First-principles data

Crystal; Symmetry; Case; Functional; Calculated band gap E_g [eV]; experiment
triclinic C₁₅H₁₆F₃NO₄; P1̄; -; HSE; 3.43; -
Ta2VSe2S4; R3m; -; HSE; 0.00; -
orthorhombic SbZn; Pbca; r2SCAN-optimized structure; evGW0; 0.61; band gap = 0.5 eV
orthorhombic HfMo₄Ta; Cmmm; -; r²SCAN; 0.00; -